monoclinic Np2AcNa3Te6 in No. 12 by r²SCAN+rVV10 → V/N 33.9 Å3/atom
HfBi2 in I4/mcm by r²SCAN+rVV10 → V/N 25.9 Å3/atom
3C-OsBaO3, at 16 GPa by LDA → V/N 11.7 Å3/atom
tetragonal Zr2SiS2 in No. 129 by r²SCAN → V/N 17.8 Å3/atom
monoclinic AmUSr2O6 in No. 14 by r²SCAN+U → V/N 15.9 Å3/atom
monoclinic PdSe2O5 in No. 15 by r²SCAN+rVV10 → V/N 14.3 Å3/atom; vs experiment: volume = 14.49 Å³/atom (193 K, diffraction)
trigonal Sn2PtCo2Pd in No. 156 by r²SCAN+rVV10 → V/N 15.6 Å3/atom
post-perovskite calcium tin oxide by PBEsol → V/N 12.1 Å3/atom; vs experiment: CaSnO3 (Pm-3m): volume = 10.97 Å³/atom (diffraction)
Remeika phase Sn13Co4Tb3 by r²SCAN → V/N 21.4 Å3/atom
tetragonal AlMgLiP2 in No. 82 by r²SCAN → V/N 19.1 Å3/atom
Mg5Rh in C2/m by r²SCAN → V/N 19.4 Å3/atom
cubic AuScMg2 in No. 216 by AM05+SOC → V/N 18.8 Å3/atom
trigonal Ta2SiSeTe in No. 156 by r²SCAN+D3(BJ) → V/N 21.5 Å3/atom
tetragonal PtCa2H4 in No. 139 by PET-OMat-S (machine-learned potential) → V/N 12.4 Å3/atom
tetragonal CuBa4NaC2O10 in No. 121, at 3 GPa by PET-OMAD-S (machine-learned potential) → V/N 13.8 Å3/atom
orthorhombic HgSr2AsSb in No. 36 by PET-OMAD-S (machine-learned potential) → V/N 30.1 Å3/atom
hexagonal GaCu2 in No. 189 by r²SCAN → V/N 12.6 Å3/atom
V3Si0.75Sb0.25 in Pm-3n, random alloy by r²SCAN → V/N 13.3 Å3/atom
tetragonal Ga7BiAg16B8S32 in No. 82 by HSE06 → V/N 19.3 Å3/atom
ScPdNi4 in F-43m, -3% uniaxial strain along [110] by SG4 → V/N 12.3 Å3/atom
YPSe4 in P-1, at 1.5 GPa by HSE06+D3 → V/N 25.6 Å3/atom
tetragonal Al2NiPt in No. 119 by HSE06 → V/N 13.2 Å3/atom
cubic Zn9Cu7 in No. 221 by LDA → V/N 12.0 Å3/atom
rhombohedral Sn4Ca in No. 166 by r²SCAN → V/N 32.5 Å3/atom
monoclinic V6Ti2Zr in No. 12 by PBEsol → V/N 14.6 Å3/atom
monoclinic Pu3Rb2S6 in No. 12 by r²SCAN+rVV10 → V/N 30.2 Å3/atom
hexagonal NbWSe2S2 in No. 187, (2,2) superlattice by rev-vdW-DF2 → V/N 19.8 Å3/atom
Fe3Ni3Sb2As in P-6 by SevenNet-0 (machine-learned potential) (remark: not the ground state) → V/N 14.6 Å3/atom
Cs6AgAuS2 in P-6m2 by HSE06 → V/N 56.6 Å3/atom
Cs2SnClBr5 in I4mm by r²SCAN → V/N 36.0 Å3/atom
Al6NP5 in Pmm2 by r²SCAN+D3(BJ)-ATM → V/N 18.3 Å3/atom
trigonal Ga3PAsSb in No. 156 by PBEsol → V/N 23.7 Å3/atom